| formula | symmetry | case | functional | remark | result | observed |
|---|---|---|---|---|---|---|
| W2SeS3 | P-6m2, No. 187 | - | r2SCAN and r2SCAN+rVV10 | - | static dielectric constant ε0 11.1 | - |
| SnGe9Si2 | P-4m2 | neutral Sn vacancy, 48-atom cell, from the pure elements | PET-MAD-S 1.6 (machine-learned potential) | - | formation energy 1.92 eV | - |
| IrNiCa2N2 | P42/mnm, No. 136 | - | r2SCAN | - | electronic density of states N(EF) with SO coupling 0.40 per eV per atom; atomisation energy per atom including spin-orbit effects 4.89 eV atom⁻¹ | - |
| Be2CdRbCsO4 | Cm, No. 8 | - | PBEsol | - | mean atomic volume 14.0 Å3/atom | - |
| GaIrBa2N | P4/mmm, No. 123 | - | r2SCAN+rVV10 | - | ħω_p 3.36 eV; r.m.s. Fermi speed 4.94 ×10⁵ m/s; product of electrical resistivity ρ and carrier mean free path λ 23.0 ×10⁻¹⁶ Ω m²; smallest principal plasma frequency 2.99 eV; plasma frequency along the direction where it is highest 4.00 eV; electrical resistivity times electron mean free path (ρ·λ) for transport along the best axis 16.7 ×10⁻¹⁶ Ω m² | - |
| Sn3Te2I2 | C2/m, No. 12 | - | HSE06 | - | calculated min. direct gap 0.96 eV; calculated Eg (with SOC) 0.79 eV; calculated min. direct gap (incl. SOC) 0.79 eV | - |
| Mg6TiO8 | Fm-3m | - | r2SCAN | - | second-order elastic constant C11 262 GPa; second-order elastic constant C12 91.0 GPa; second-order elastic constant C44 128 GPa | - |
| TiMgO3 (100) | P-1, No. 2 | 10.0 Å slab | HISS | - | calculated Eg 6.01 eV | bulk TiMgO3 (R-3): band gap = 3.7 eV (298 K) |
| ε-Bi2O3 | - | - | CHGNet 0.3.0 (machine-learned potential) | doubtful: it relaxed to a cell whose proportions differ from the given one's by over 8% | mean atomic volume 20.2 Å3/atom | volume = 17.62 Å³/atom (293 K, diffraction) |
| Ho2CeRb3S6 | C2/m, No. 12 | - | r2SCAN+rVV10 shifted to the HSE06 gap | - | RI (λ = 589 nm, ⊥ ab plane) 1.99; RI at 589 nm (along b) 2.08; refractive index along the a axis at 589 nm 2.08 | - |
| BaTl4Se7 | P4/mbm, No. 127 | - | r2SCAN+rVV10 | - | calculated EP at the smallest direct gap 0.00 eV | - |
| MnMo2Ta3 | Cmmm, No. 65 | - | r2SCAN | - | density of electronic states at εF 0.59 per eV per atom | - |
| BiCu2AgSe4 | I-42m, No. 121 | - | SevenNet-l3i5 (machine-learned potential) | - | wavenumber of the lowest-lying optical phonon at the Brillouin zone centre (negative if imaginary) 33.90 cm-1 | - |
| C10H10Cu2O12 | P21/c | - | r2SCAN+rVV10 shifted to the HSE06 gap | - | n(0) 1.69; ε_inf 2.86; refractive index at a wavelength of 589 nm 1.72; optical anisotropy Δn in the long-wavelength limit 0.166; birefringence at 589 nm 0.180; Abbe number 28 | - |
| Pt2Co8WMo | P-4m2, No. 115 | superlattice, 1/1 stacking | MVS | doubtful | DOS near EF (about ±0.4 eV) 1.187 states/eV per atom; electron spin polarization in an energy window around EF -58.20 %; maximum site-projected spin moment 1.815 μB | - |
| BaCo3V2O8(OH)2 | R-3m | - | r2SCAN+U | - | energy above hull (E_hull) 0.0 meV per atom; density ρ 4.51 g/cm^3 | - |
| Co2Ge | Pnma, No. 62 | absolute temperature 300 K | r2SCAN | - | phonon frequency below which 50% of the heat is carried 83 cm-1; phonon frequency below which 90% of the heat is carried 212 cm-1 | - |
| InGa2As2Sb | P3m1, No. 156 | - | r2SCAN | doubtful: differences from other cells or methods may come from unequal k-meshes, smearings or other settings | elastic tensor component C44 27.37 GPa | - |
| C4H16CoN11O3 | C2/c | - | HSE06 | - | calculated Eg 3.75 eV | - |
| Ir5Rh4 | Immm, No. 71 | - | r2SCAN | - | average QTAIM charge of Rh 0.06 e; average QTAIM charge of Ir -0.05 e | - |
| MgAl3SiO6(BO3) | Pnma | - | r2SCAN | - | single-axis rms displacement u_rms (Mg, 0 K) 0.048 Å; single-axis rms displacement u_rms (Al, 0 K) 0.042 Å; single-axis rms displacement u_rms (Si, 0 K) 0.039 Å; single-axis rms displacement u_rms (B, 0 K) 0.050 Å; single-axis rms displacement u_rms (O, 0 K) 0.052 Å | - |
| CdRb3Br5 | I4/mcm, No. 140 | - | r2SCAN+rVV10 | - | hole effective mass mh* in the (001) plane 4.4 mₑ; c-axis hole effective mass 6.1 mₑ | - |
| SnGe3Se4 | Pm, No. 6 | - | r2SCAN+rVV10 and r2SCAN | - | ν of the strongest IR band 144 cm-1; integrated molar absorption coefficient of the strongest IR band 515 km/mol; total integrated IR intensity 2523 km/mol; maximum polar LO phonon wavenumber 232 cm-1 | - |
| MnCr2Se6 | C2/m | at 600 K | r2SCAN+rVV10 | - | median mean free path (MFP) of heat-conducting phonons 20 nm; median vg of heat-carrying phonons 2.0 km s⁻¹; median τph (heat carriers) 9.3 ps | - |
| TaVFe4 | F-43m | - | r2SCAN | - | modulus of the Ta atomic spin moment with SO coupling 0.56 μB; modulus of the V atomic spin moment with SO coupling 1.95 μB; modulus of the Fe atomic spin moment with SO coupling 2.23 μB; net spin moment μS from a spin-orbit calculation 5.63 μB per formula unit | - |
| K2NaI3 | Immm | (100) surface, 7.2 Å film | PBEsol+D3(BJ) | doubtful: it includes the strain energy of another functional's geometry | specific surface energy 0.36 J/m² | - |
| Zn3CuMg | R-3m, No. 166 | - | r2SCAN | - | mean atomic volume 14.8 Å3/atom | - |
| Al8Mo2Si | C2/m, No. 12 | - | r2SCAN | - | ħω_p 3.01 eV; r.m.s. Fermi speed 3.88 ×10⁵ m/s; product of electrical resistivity ρ and carrier mean free path λ 23.2 ×10⁻¹⁶ Ω m²; smallest principal plasma frequency 2.61 eV; plasma frequency along the direction where it is highest 3.61 eV; electrical resistivity times electron mean free path (ρ·λ) for transport along the best axis 18.2 ×10⁻¹⁶ Ω m² | - |
| TiZr2HfSe8 | C2/m, No. 12 | - | LDA | - | DOS near EF (about ±0.4 eV) 0.187 states/eV per atom | - |
| MnSi in contact with Si(100), with segregated Al | - | - | r2SCAN with HSE06 band edges | this method failed its lab check | Schottky barrier Φn 0.53 eV; Schottky barrier Φp 0.59 eV | - |
| CoNbTi3 | C2/m, No. 12 | - | r2SCAN | - | Bader volume averaged over Ti sites 12.5 Å³; Bader volume averaged over Nb sites 22.9 Å³; Bader volume averaged over Co sites 18.5 Å³ | - |
| Mo4Y3LaO14 | P-1, No. 2 | - | r2SCAN+U | - | electric field gradient Vzz at La -12.6 ×10²¹ V/m²; asymmetry parameter of the electric field gradient at La 0.52; absolute value of eQV_zz/h at the lanthanum nucleus 62.7 MHz; highest La NQR frequency 13.1 MHz | - |